As measured, HfTe5 (Cmcm) has a volume of 32.95 Å³/atom (diffraction). Within r2SCAN+rVV10, HfTe5 [Cm] is found to have a volume of 32 Å^3/atom.